O3 Th1 Zn1 (space group Pnma); HSE06 hybrid DFT; computed smallest direct gap: 5.08 eV
Ag2 Er1 In1 (space group Fm-3m); r2SCAN meta-GGA (remark: 4f moments left out); total magnetic moment per atom: 0.0 μ_B/atom
Cs2 Li4 Se1 Te2 (space group I4/mmm); r2SCAN meta-GGA; total magnetic moment per atom: 0.0 μ_B/atom
Cs2 F4 Zn1 (space group I4/mmm); r2SCAN meta-GGA; density: 5.12 g/cm³; decomposition energy ΔE_d (compound minus competing phases): -1 meV atom⁻¹; E_coh: 3.75 eV atom⁻¹
As3 Ge1 Nb4 (space group C2); r2SCAN meta-GGA; total magnetic moment per atom: 0.0 μ_B/atom
Os1 Ti1 (space group Pm-3m), on the lattice of HfOs; rev-vdW-DF2 (remark: doubtful); average Fermi velocity: 5.153 10⁵ m/s
Br2 Nb1 S2 Tc1 (space group Imm2); r2SCAN meta-GGA; computed E_g: 0.0 eV
Cr1 Mn1 O5 (space group C2/c); r2SCAN+U; maximum magnetic moment on an individual atom: 2.66 μ_B; net magnetization: 0.40 T; Fermi-level spin polarization magnitude: 100 %; magnetic energy difference ΔE = E_other − E_FM (lowest-energy other order): 16 meV per magnetic atom
LaMnPO (space group P4/nmm), double counting: following, kelvin: 600; PBEsol+DMFT at 600 K, paramagnetic; gap in the paramagnetic DMFT spectral function: 0.7 eV; largest screened local moment along one axis from paramagnetic DMFT: 4.3 μ_B; maximum instantaneous local moment along a single axis (DMFT): 4.42 μ_B; vs experiment: LaMnPO (P4/nmm): band gap 1.0 eV (295 K, infrared transmission)
Ca1 Si2 Tc2 (space group I4/mmm); r2SCAN meta-GGA; total magnetic moment per atom: 0.0 μ_B/atom
Cs1 H3 Mg1 (space group R-3m); r2SCAN meta-GGA; atomic volume: 17 A^3/atom
Bi2 Ca1 Mg2 (space group P-3m1), at 4 GPa; DFT (PBEsol); electron band mass: 0.28 m0
Mn4 Si1 Te2 (space group I4/mmm); r2SCAN+rVV10; density: 5.17 g/cm³; E_coh: 3.75 eV atom⁻¹
ScY2AlN4 (space group Cmmm), on the lattice of ScIn2AlN4; PET-OMAD-S (machine-learned potential); lowest Γ-point phonon frequency excluding acoustic modes (imaginary reported as negative): -185.4 cm^-1
CsMg2BiTe (space group I4mm); r2SCAN+rVV10; total magnetic moment per atom: 0.0 μ_B/atom
ilmenite NaSbO₃ (space group R-3); DFT (PBEsol) (remark: without LO-TO splitting); maximum zone-center phonon frequency (no LO-TO splitting): 642 cm^-1